{"compound": "I2 P4 S5", "space_group": "P1", "method": "r2SCAN+rVV10", "ΔHf [eV atom⁻¹]": -0.09}
{"compound": "K1 Na3 O2", "space_group": "Pn-3m", "method": "DFT (PBEsol)", "me* [mₑ]": 0.33}
{"compound": "wurtzite CdTe", "space_group": "P63mc", "method": "hybrid DFT (HSE06)", "computed band-gap energy [eV]": 1.59, "measured": "CdTe (P63mc): band gap = 1.47 eV (film, UV-Vis absorption)"}
{"compound": "As2 Sr1 Zn2", "space_group": "P-3m1", "method": "DFT (PBEsol)", "bulk elastic modulus [GPa]": 61}
{"compound": "Ag3 Cu1 I4", "space_group": "P-43m", "method": "DFT (PBEsol)", "harmonic mean of the directional hole effective masses [mₑ]": 0.382, "polycrystalline shear modulus in the Voigt-Reuss-Hill approximation [GPa]": 8.08, "polycrystalline Young's modulus (Hill) [GPa]": 22.61, "ω_max(Γ) of the simulation cell [cm⁻¹]": 139.4, "CuI–AgI mixing energy (F-43m endmembers as reference) [meV/atom]": 4.892, "polycrystalline Poisson's ratio ν (Hill average)": 0.399}
{"compound": "Mn1 Se2 Zn1", "space_group": "I-42d", "method": "r2SCAN+rVV10", "crystal density [g/cm3]": 4.92, "E_hull (compound itself excluded from the hull) [meV/atom]": 19, "crystal binding energy relative to isolated atoms [eV atom⁻¹]": 3.50, "measured": "Zn0.5Mn0.5Se (alloy, wurtzite, P63mc): density = 4.7869 g/cm³ (X-ray density, X-ray diffraction)"}
{"compound": "rhombohedral molybdenum(IV) sulfide", "system": "sheet, layer count 3", "method": "HSE06@PBE", "computed band-gap energy [eV]": 1.51}
{"compound": "V (vanadium metal)", "space_group": "Im-3m", "system": "biaxial ε∥ = -0.75%, (110) plane", "method": "DFT (PBEsol)", "300 K electron mean free path [nm]": 1.616}
{"compound": "Au2O3 (digold trioxide)", "space_group": "Fdd2", "method": "DD-r2SCANH with spin-orbit coupling", "computed band-gap energy [eV]": 2.31}
{"compound": "Br3 Cl2 Sc1", "space_group": "C2/m", "method": "r2SCAN+rVV10", "computed band-gap energy [eV]": 1.44}
{"compound": "Cs1 Mg1 Np1 S1 Se2", "space_group": "Cmcm", "method": "DFT (r2SCAN)", "site magnetic moment (max.) [μ_B]": 3.71, "Js [T]": 0.24}
{"compound": "ZnB2O4 (zinc metaborate)", "space_group": "Ibam", "method": "r2SCAN+rVV10", "ΔHf [eV atom⁻¹]": -2.29}
{"compound": "SrZn5", "space_group": "P6/mmm", "method": "PET-OMAD-S (machine-learned potential)", "volume per atom [A^3/atom]": 17.8, "measured": "SrZn5 (Pnma): volume = 19.59 Å³/atom (diffraction)"}
{"compound": "CoSi2 (cobalt disilicide)", "space_group": "I4/mmm", "method": "PET-OMat-S (machine-learned potential)", "ΔE relative to Cmce [meV/atom]": 307.2}
{"compound": "Na2 Rb6 S9 Sb2", "space_group": "P-3m1", "method": "DFT (r2SCAN)", "volume per atom [A^3/atom]": 39.1}
{"compound": "Ca2 Mg17", "space_group": "R-3m", "system": "wavelength: 350, thickness: 10", "method": "PBEsol, from the optical spectrum", "conduction-electron plasma energy [eV]": 4.36}